Computed values

formula  space group  case  functional  remark  result  experimental value
WHfVC3  P-3m1  -  PET-OMAD-S (machine-learned potential)  -  lowest optical phonon frequency at Γ (imaginary shown as negative) 62.80 1/cm  -
Ag6SbF12  R-3  -  r2SCAN  -  N(EF) with SOC 0.36 per eV per atom  -
IrRhCr2  I4/mmm  -  r2SCAN  -  N(EF) with SOC 1.17 per eV per atom; E_coh with spin-orbit coupling 4.85 eV per atom  -
CoMn2Mo  Fm-3m  -  r2SCAN  -  real part of the dielectric function at 633 nm 4.7; optical dielectric constant (imaginary part, 633 nm) 33  -
Zn4MoTi5  P4/mmm  neutral zinc antisite on the titanium site (Zn_Ti) (site 2 of 3), 40-atom cell, μi = μi(pure element)  r2SCAN+rVV10+SOC  doubtful: it includes the strain energy of another functional's geometry  formation energy 0.49 eV  -
ordered ZnTe0.5Se0.5  P-4m2  -  r2SCAN and r2SCAN+rVV10  signs depend on the cell's orientation  clamped-ion electro-optic coefficient r51 -2.69 pm/V; clamped-ion electro-optic coefficient r13 -2.68 pm/V  -
tetragonal NbYO4  -  +2.4% isotropic strain within the (001) plane  PBEsol  -  calculated band-gap energy 3.78 eV  unstrained NbYO4 (monoclinic fergusonite, C2/c): band gap = 4.55 eV (powder, UV-vis diffuse reflectance)
In5Mg6Ge  P2/m  -  r2SCAN  -  CIELAB lightness 90; color coordinate a* -4; b* -2; chroma (C*ab) 4  -
Au2HfMg  P4/mmm  -  r2SCAN  -  distance between the nearest magnesium and gold atoms 2.86 Å; distance between the nearest hafnium and gold atoms 2.92 Å  -
C14H10F3NO  P-1  -  r2SCAN+rVV10  -  conduction-band effective mass 6.00 m₀  -
V2Ti  I4/mmm  (001) face  r2SCAN  -  surface formation energy 2.12 J m⁻²  -
thortveitite-type indium disilicate (010)/rhombohedral Ba3W2O9(11-23)  -  -  r2SCAN+rVV10  -  ideal work of separation 1.05 J m⁻²; shortest nearest-neighbor distance across the interface 2.01 Å; interface dipole Δ 0.635 eV  -
cubic scandium dodecaboride (100)/tetragonal barium peroxide (001)  -  -  r2SCAN+rVV10  this method failed a lab check: work of separation  ideal work of separation 5.50 J m⁻²  -
Co3Rh5  P-4m2  double counting: fixed, bands: r2scan, kelvin: 600  r2SCAN+DMFT at 600 K with a fixed double counting  -  share of the density of states projected onto magnetic ions at the poorer gap edge in dynamical mean-field theory (0 if there is no gap or a wide band sets it) 0.00 %  -
Cu2MgSiTe3S  Cm  at 300 K  r2SCAN+rVV10  -  cubic anharmonicity of the forces at classical thermal amplitudes as a percentage of the harmonic term 21; percentage contribution of four-phonon processes to the scattering of heat-carrying phonons 14; percentage of κ_lat carried by phonon coherences 1  -
spinel In2CdO4  Fd-3m  p-type transport  r2SCAN with spin–orbit coupling  The undoped crystal's own electrons and holes change the coefficient by 10 μV/K or more up to 10¹⁸ per cm³ at 900 K, and the second set's often at heavier doping and lower temperature too. Those values hang on the gap, and on giving electrons and holes the same relaxation time. r2SCAN usually makes a gap too narrow. HSE06 gives these bands a gap of 2.53 eV; The holes are so heavy that they may hop rather than move in bands, which the calculation assumes  maximum PF/τ at room temperature 31 ×10¹⁰ W/(m K² s); maximum PF/τ at 600 K 39 ×10¹⁰ W/(m K² s); maximum PF/τ at 900 K 48 ×10¹⁰ W/(m K² s)  -